First-principles data

Task: estimate the GGA-PBEsol result for CaPtZn2 (space group P4/mmm, tetragonal).
Answer: electronic density of states near the Fermi level (within about 0.2 eV) 0.398 states/eV per atom, G_VRH 28.31 GPa, E_VRH 76.24 GPa, elastic stiffness constant C11 114.9 GPa, elastic stiffness constant C12 79.31 GPa and elastic stiffness constant C13 60.93 GPa

Q: What does HSE06 hybrid DFT give for Pt2GeSi2 (space group P63/mmc)?
A: The electronic density of states near the Fermi level (within about 0.2 eV) is 0.240 states/eV per atom.

Q: What does HSE12s+SOC give for a (10-10) slab of ReO3 (space group P6/mmm, hexagonal) (12.3 Å film)?
A: The electronic density of states near the Fermi level (within about 0.2 eV) is 0.161 states/eV per atom.

Task: estimate the LDA (VWN) result for Cu2SnSTe2 (space group P3m1) (remark: doubtful).
Answer: electronic density of states near the Fermi level (within about 0.2 eV) 0.609 states/eV per atom

Task: estimate the HSE06 hybrid DFT result for HfTaSe3Te (space group P3m1, trigonal).
Answer: electronic density of states near the Fermi level (within about 0.2 eV) 0.396 states/eV per atom

Q: What does r2SCAN+rVV10 give for Cu2Ge (space group P-62m, hexagonal)?
A: The electronic density of states near the Fermi level (within about 0.2 eV) is 0.281 states/eV per atom.

Q: What does TM give for Ti4W5 (space group P-3m1, trigonal)?
A: The electronic density of states near the Fermi level (within about 0.2 eV) is 1.249 states/eV per atom.

Task: estimate the SCAN result for Ca2Au4GaGe3 (space group P-4m2, tetragonal) (at 4 GPa) (remark: doubtful: the average over energy may be far from the value at the Fermi level itself, and can even change the other way).
Answer: electronic density of states near the Fermi level (within about 0.2 eV) 0.364 states/eV per atom

Task: estimate the TASK result for TiTa2Ir (space group P42/mmc).
Answer: electronic density of states near the Fermi level (within about 0.2 eV) 0.640 states/eV per atom

Q: What does GGA-PBEsol give for Hf2Mg2C (space group R-3m, rhombohedral) (on the lattice of Hf2In2C)?
A: The electronic density of states near the Fermi level (within about 0.2 eV) is 0.433 states/eV per atom.

Task: estimate the HSEsol result for C15 TiCr2.
Answer: electronic density of states near the Fermi level (within about 0.2 eV) 0.327 states/eV per atom

Task: estimate the GGA-PBEsol result for a (1 0 0) slab of PdPtGe (space group I-4m2, tetragonal) (4.0 Å film) (remark: doubtful).
Answer: electronic density of states near the Fermi level (within about 0.2 eV) 0.478 states/eV per atom

Task: estimate the TM result for Nb5MoCo4 (space group P4/mmm, tetragonal) (-1.5% biaxial strain in the (001) plane, other dimensions held).
Answer: electronic density of states near the Fermi level (within about 0.2 eV) 1.133 states/eV per atom

Q: What does r2SCAN+SOC give for Ge3Pb3C2 (space group Pmm2)?
A: The electronic density of states near the Fermi level (within about 0.2 eV) is 0.283 states/eV per atom.

Task: estimate the GGA-PBEsol result for a (1 0 0) slab of PtNi3Al4 (space group I4/mmm, tetragonal) (6.2 Å film) (remark: doubtful).
Answer: electronic density of states near the Fermi level (within about 0.2 eV) 0.443 states/eV per atom

Q: What does optPBE-vdW give for Zr2Te (space group P63/mmc) (on the lattice of Zr2Se)?
A: The electronic density of states near the Fermi level (within about 0.2 eV) is 0.419 states/eV per atom.

Task: estimate the rVV10 result for 2H-NbS2 (-2.4% biaxial strain in the (0001) plane).
Answer: electronic density of states near the Fermi level (within about 0.2 eV) 0.873 states/eV per atom, E_strain 16.27 meV per atom and average in-plane stress (tensile positive) -5.851 GPa

Q: What does GGA-PBEsol give for YPb3 (space group Pm-3m, cubic) (remark: doubtful)?
A: The electronic density of states near the Fermi level (within about 0.2 eV) is 0.529 states/eV per atom and the Fermi velocity averaged over the Fermi surface is 6.007 10⁵ m/s.

Q: What does GGA-PBEsol give for a (11-20) slab of HfTiNbN3 (space group P3m1, trigonal) (9.3 Å film)?
A: The electronic density of states near the Fermi level (within about 0.2 eV) is 0.477 states/eV per atom.

Task: estimate the r2SCAN meta-GGA result for MgLaPt2P2 (space group P-3m1, trigonal).
Answer: electronic density of states near the Fermi level (within about 0.2 eV) 0.225 states/eV per atom, G_VRH 32.04 GPa, E_VRH 87.91 GPa, elastic stiffness constant C11 236.7 GPa, elastic stiffness constant C12 136.8 GPa and elastic stiffness constant C13 60.57 GPa

Task: estimate the MS0 result for a (0 0 1) slab of Mo (space group Pm-3n, cubic) (3.1 Å film).
Answer: electronic density of states near the Fermi level (within about 0.2 eV) 0.903 states/eV per atom

Q: What does r2SCAN meta-GGA give for CrRh2 (space group Immm, orthorhombic) (remark: not the ground state; doubtful: a missing or small moment may come from starting with too little spin, or none)?
A: The electronic density of states near the Fermi level (within about 0.2 eV) is 1.209 states/eV per atom.

Task: estimate the GGA-PBEsol result for SrCaPt3Zn (space group R3m, rhombohedral) (-1.5% uniaxial strain along [1-100]).
Answer: electronic density of states near the Fermi level (within about 0.2 eV) 0.290 states/eV per atom, E_strain 2.322 meV per atom and uniaxial tensile stress (negative in compression) -2.667 GPa

Task: estimate the DFT-LDA result for HfZrI4Cl2 (space group C2, monoclinic) (+2% biaxial strain in the (001) plane, other dimensions held) (remark: doubtful).
Answer: electronic density of states near the Fermi level (within about 0.2 eV) 0.505 states/eV per atom

Task: estimate the r2SCAN meta-GGA result for a (1 1 0) slab of V3S4 (space group C2/m, monoclinic) (9.2 Å film) (remark: not the ground state; doubtful).
Answer: electronic density of states near the Fermi level (within about 0.2 eV) 0.319 states/eV per atom, spin polarisation near the Fermi level 55.05 % and largest on-site spin moment 2.008 μ_B

Q: What does GGA-PBEsol give for Co2Fe (space group C2/c, monoclinic) (+2.4% uniaxial strain along [010], other dimensions held)?
A: The electronic density of states near the Fermi level (within about 0.2 eV) is 1.070 states/eV per atom, the spin polarisation near the Fermi level is -55.69 %, the largest on-site spin moment is 2.565 μ_B, the E_strain is 5.494 meV per atom and the uniaxial tensile stress (negative in compression) is 6.728 GPa.

Q: What does DFT-LDA give for TiCu4ZnAl2 (space group P4/mmm)?
A: The electronic density of states near the Fermi level (within about 0.2 eV) is 0.386 states/eV per atom.

Q: What does MS0 give for ZnGe (space group P-1) (on the lattice of AlGe)?
A: The electronic density of states near the Fermi level (within about 0.2 eV) is 0.486 states/eV per atom and the Fermi velocity averaged over the Fermi surface is 7.180 10⁵ m/s.

Q: What does GGA-PBEsol give for Hf3Cu2Zn (space group P4/mmm, tetragonal)?
A: The electronic density of states near the Fermi level (within about 0.2 eV) is 1.105 states/eV per atom, the spin polarisation near the Fermi level is -3.68 % and the largest on-site spin moment is 0.268 μ_B.

Q: What does optB88-vdW give for Cu2Ge3Se5 (space group R-3m, rhombohedral)?
A: The electronic density of states near the Fermi level (within about 0.2 eV) is 0.302 states/eV per atom.

Task: estimate the r2SCAN+rVV10 result for a (0 0 1) slab of ScZnIn2 (space group Cmcm, orthorhombic) (9.9 Å film).
Answer: electronic density of states near the Fermi level (within about 0.2 eV) 0.691 states/eV per atom

Q: What does DFT-LDA give for CrPt3 (space group P6_3/mmc, hexagonal)?
A: The electronic density of states near the Fermi level (within about 0.2 eV) is 1.385 states/eV per atom, the spin polarisation near the Fermi level is 61.03 % and the largest on-site spin moment is 2.411 μ_B.
Experimentally, CrPt3 (Pm-3m) has an ordered moment of 2.88 μB (for Cr, polarized neutron diffraction).